Computed values

Ag2MgO2 [I-42d] was studied in r²SCAN, where its volume equals 13 Å³/atom. In2S2Se [R-3m] was studied in PET-MAD-S 1.6+D3(BJ) (machine-learned potential), where its volume equals 23 Å³/atom. Within HSE06, Rb2K2AuBr2Cl [P2/m] is found to have a volume of 39 Å³/atom. Within PBEsol+U, Sr2NiF6 [P-3m1] is found to have a volume of 12 Å³/atom. Within r2SCAN+U, Gd2NiO4 [I4/mmm] is found to have a volume of 12 Å³/atom. Within SCAN+rVV10, BaZnBiF [P4/nmm] is found to have a volume of 24 Å³/atom. As measured, Pb3Bi2S6 (Cmcm) has a volume of 25.89 Å³/atom (diffraction). Within B3LYP, lillianite Pb3Bi2S6 (remark: it relaxed far from the starting structure) is found to have a volume of 28 Å³/atom. Within rVV10, vanadium disulfide [R3m] (under uniaxial strain of -2.4% in the [1-100] direction) is found to have a volume of 18 Å³/atom. Within r²SCAN, Tl2Sn(PO4)2 [P-3] is found to have a volume of 16 Å³/atom. Sr2IrCd [Cm] was studied in PBEsol, where its volume equals 34 Å³/atom. Within r²SCAN, Nb8Sn [I4/mmm] is found to have a volume of 18 Å³/atom. Within r²SCAN, bismuth zinc titanate [Amm2] is found to have a volume of 14 Å³/atom. Within r²SCAN, Ba3Zn2Ga9 [Immm] is found to have a volume of 23 Å³/atom. Cs3HoY2Se6 [C2/m] was studied in r2SCAN+rVV10, where its volume equals 32 Å³/atom. Ga4SiGe3O14 [R-3m] was studied in PBEsol, where its volume equals 9 Å³/atom. Experimentally, ZrO2 (Pca21) has a volume of 11.28 Å³/atom (diffraction). zirconia [Pca21] was studied in rigid-ion Morse (force field), where its volume equals 11 Å³/atom. Ga15ReN16 [I-43m] was studied in r2SCANh, where its volume equals 11 Å³/atom. NdIr3B2 [P6/mmm] was studied in r²SCAN, where its volume equals 14 Å³/atom. Within HISS, Ba2FeTaO6 [Fm-3m] (remark: not the ground state) is found to have a volume of 13 Å³/atom. Within r2SCAN+rVV10, MgZrSe3 [P21/m] is found to have a volume of 24 Å³/atom. In experiments on IrSn2 (Fm-3m), the volume is 21.22 Å³/atom (diffraction). Within LDA, IrSn2 [Fm-3m] is found to have a volume of 21 Å³/atom. Within r²SCAN, AlB12C2 [Cm] is found to have a volume of 8 Å³/atom. Within r²SCAN, HfTi5Fe4 [P4/mmm] is found to have a volume of 14 Å³/atom. Within PBEsol, Ag3In2 [Fddd] is found to have a volume of 19 Å³/atom.